formula; symmetry; case; theory; remark; result; experiment
V3Sn; Pm-3n; -; r2SCAN meta-GGA; -; states at the Fermi level 0.18 per eV per atom; -
Ba6Ga5O(10-14) slab; R-3c; Ba-terminated, with Ba and 2 Ga beneath; r2SCAN meta-GGA; -; work function 2.54 eV; -
monoclinic LaTaO4; -; Co_Ta center; r2SCAN with HSE06 band edges; -; "unpaired electrons (charge +3) 3; unpaired electrons (charge -3) 3; unpaired electrons (charge -4) 2"; -
TlGeS2; Pnma; -; r2SCAN+rVV10; -; volume 25.4 Å³/atom; volume 25.56 Å³/atom (diffraction)
Sc2FeIr5B2; P4/mbm; (110) surface; r2SCAN meta-GGA; -; surface energy 2.50 J/m2; -
BiNiF5; C2/c; -; r2SCAN+U and HSE06; -; "electronic permittivity 2.61; ionic permittivity 8.91; refractive index 1.61; birefringence 0.044; reflectance below the gap 0.055; electronic polarisability 8.87 Å³ per formula unit"; -
KHoBeF6; P21/m; temperature: 300 K; r2SCAN meta-GGA; -; "median free path (heat carriers) 4.6 nm; median speed (heat carriers) 2.2 km/s; median lifetime (heat carriers) 1.7 ps"; -
Sc2B3C; Pmm2; -; r2SCAN meta-GGA; -; "interband ε2 (3 eV) 12; interband ε2 (5 eV) 7.3"; -
a-Si0.68Al0.19Zr0.13O1.905; -; -; r2SCAN+rVV10; "a learned potential made the glass; the cells have voids"; "harmonic heat capacity (500 K) 0.872 J/(g K); harmonic heat capacity (600 K) 0.925 J/(g K)"; -
AgAl4Si; P4/mmm; -; HSE06 hybrid DFT; -; calculated band gap 0.00 eV; -
KZnNpSe3; Cmcm; -; HSE06 hybrid DFT; -; calculated band gap 1.64 eV; -
Cs4FeSbCl12; P4/mmm; -; HSE06 hybrid DFT; -; calculated band gap 1.77 eV; -